Formula  Symmetry  System  Theory  Remark  Result  experimental value
36H-SiC  P3m1  +6.75% shear strain between [0001] and [11-20]  HSE06  -  nearest-neighbor distance averaged over all atoms 1.864 angstrom; shortest C–X distance (X in the first shell) 1.863 angstrom; longest C–neighbour distance in the first coordination sphere 1.907 angstrom  -
RbTlMgCl4  P21/m, No. 11  -  r²SCAN+rVV10  -  hull distance 55 meV/atom; cohesive energy (E_coh) 3.40 eV per atom; crystal density 3.67 g cm⁻³; formation energy with SOC -1.914 eV per atom  -
Ti2FeCoRh2Al2  P-4m2  -  r²SCAN  -  Vzz(Ti) -0.31 ×10²¹ V/m²; η of the EFG at Ti 1; magnitude of the Ti quadrupole coupling constant 1.83 MHz; highest Ti NQR frequency 0.350 MHz; Vzz(Fe) -0.37 ×10²¹ V/m²; η of the EFG at Fe 0.00  -
amorphous TaZnOx (Ta:Zn = 66:34)  -  -  r²SCAN+rVV10  a learned potential made the glass  mass per unit volume 7.260 g cm⁻³; E 90.416 GPa; average cation coordination 5.300; mean bond length 1.974 angstrom; per-atom formation energy -2.700 eV per atom  -
SmAu2In  Fm-3m  -  r²SCAN  -  average volume of samarium atoms by Bader partitioning 17.3 Å^3; average volume of gold atoms by Bader partitioning 24.8 Å^3; average volume of indium atoms by Bader partitioning 19.8 Å^3  -
1T-TiSe2  P-3m1  Hf substituting for Ti, 1 in 9  r²SCAN+D3(BJ)  -  DOS within ~0.4 eV of EF 0.270 states/eV per atom  -
Ba3In2O5Se  P4/mmm, No. 123  -  r²SCAN  -  softest optical mode frequency at q = 0 (negative if unstable) 51.81 cm^-1  -
CeU2Se6  C2/m, No. 12  -  r²SCAN+rVV10  -  nearest-neighbour U–Se distance 2.75 angstrom; nearest-neighbour Ce–Se distance 2.91 angstrom  -
Ni2AuSe4  P-1, No. 2  -  r²SCAN  -  Ni 3d partial density of states at the Fermi level per eV per Ni atom 0.79; Au 5d partial density of states at the Fermi level per eV per Au atom 0.25; Se 4p partial density of states at the Fermi level per eV per Se atom 0.51  -
cubic Laves phase PuCo2  -  -  r²SCAN  -  net magnetization 1.00 μB/atom  -
cubic CuBr (110)/tetragonal AlInAs2 (112) [zincblende (110)] heterojunction, coincidence cell 2  -  -  r²SCAN+rVV10  this method missed its lab check  valence band offset (CuBr relative to AlInAs2) 0.26 eV; conduction band offset (CuBr relative to AlInAs2) -0.01 eV  -
As2PoTe2  R-3m, No. 166  -  r²SCAN+D4  -  shear modulus of elasticity 21 GPa; E 51 GPa  -
fcc Ag (100) grown on orthorhombic SiSe2 (110)  -  -  r²SCAN+rVV10  this method failed a lab check: work of separation  work of separation W_sep 0.407 J/m^2  -
Ti5NiSb3  P63/mcm  -  r²SCAN  -  formation energy -0.57 eV per atom  -
Li3V5O8  C2/m, No. 12  -  r²SCAN+U  -  effective density of states for holes at T = 300 K 4.3e+20 cm^-3; separation of the two highest valence bands in the VBM spin channel 0.03 eV; absolute energy difference between the majority- and minority-spin VBMs 0.01 eV  -
Pb2OF2  P42/nmc, No. 137  -  r²SCAN  -  volume 18.8 A^3/atom  volume = 19.02 Å³/atom (diffraction)
HfMoAs4  Cm, No. 8  -  r²SCAN  -  elastic stiffness constant C46 15.6 GPa  -
ZrTaRu2  P4/mmm  +2.4% uniaxial strain along [100]  SCAN+rVV10  doubtful  elastic strain energy 9.764 meV/atom  -
BaPdSn2  R-3m, No. 166  -  r²SCAN  -  g(EF) 0.36 per eV per atom  -
LiNbO3-type LiReO3  -  -  r²SCAN  -  net magnetization 0.00 μB/atom  -
CoIr  C2/m  -  r²SCAN  -  resistivity × MFP, worst axis 10.4 ×10⁻¹⁶ Ω m²; transport spin polarization 0.0 %  -
C16H16CdN6O8  P-1, No. 2  electron transport  r²SCAN+SOC  The electrons are so heavy that they may hop rather than move in bands, which the calculation assumes  S (900 K, doping 1e+18 cm⁻³) -759 uV/K; S (900 K, doping 1e+19 cm⁻³) -560 uV/K; S (900 K, doping 1e+20 cm⁻³) -361 uV/K; S (900 K, doping 1e+21 cm⁻³) -152 uV/K  -
BaAsS2  P21/c, No. 14  electron transport  r²SCAN+SOC  -  S (600 K, doping 1e+18 cm⁻³) -619 uV/K; S (600 K, doping 1e+19 cm⁻³) -421 uV/K; S (600 K, doping 1e+20 cm⁻³) -226 uV/K; S (600 K, doping 1e+21 cm⁻³) -65 uV/K  -
hafnia  Pca21, No. 29  hafnium-site silicon adjacent to hafnium-site lanthanum  r²SCAN  -  acceptor ionization energy (0/−1) 0.49 eV  -
NaPuCl4  P4/mmm, No. 123  -  r²SCAN+U  -  nearest-neighbour Pu–Cl distance 2.88 angstrom; nearest-neighbour Na–Cl distance 2.96 angstrom  -
CuSnSbSe3  P21/m, No. 11  Mössbauer signal from 121Sb nuclei  r²SCAN+rVV10  -  δ(Sb) relative to InSb -7.10 mm/s; quadrupole coupling eQV_zz at the Sb site 1.04 mm/s; Vzz(Sb) -2.38 ×10²¹ V/m²; η of the EFG at Sb 0.78  -
Ba2N2Te  C2/c, No. 15  -  r²SCAN+rVV10  -  magnitude of the N spin magnetic moment with spin-orbit coupling 0.24 μB  -
monoclinic scandia  -  electron transport  r²SCAN+SOC  -  S (600 K, doping 1e+18 cm⁻³) -737 uV/K; S (600 K, doping 1e+19 cm⁻³) -539 uV/K; S (600 K, doping 1e+20 cm⁻³) -343 uV/K; S (600 K, doping 1e+21 cm⁻³) -163 uV/K  -
BiIrS2  R-3m, No. 166  -  r²SCAN  -  formation energy -0.40 eV per atom  -
Ni3Si4  C2/m  -  PET-OMat-S (machine-learned potential)  -  volume 12.8 A^3/atom  -
InGa5N5As  Cm, No. 8  neutral copper in an interstitial position, 36-atom supercell, elemental reference states  HSE06  doubtful: it includes the strain energy of another functional's geometry  formation energy 2.61 eV  -
Si  -  As migration by the vacancy mechanism, diamond-cubic, on Si's site, paired with a vacancy of Si, charge -1, unpaired electrons: 2  RPA+ on HSE06's orbitals  If the spin changes on the way, to 0 unpaired electrons, the barrier in r2SCAN could be as low as 1.15 eV; If the spin changes on the way, to 0 unpaired electrons, the barrier in HSE06 could be as low as 1.19 eV; The program warned of gap_may_close and lost_moment; this method missed its lab check  migration energy barrier for 3D percolation 1.31 eV  -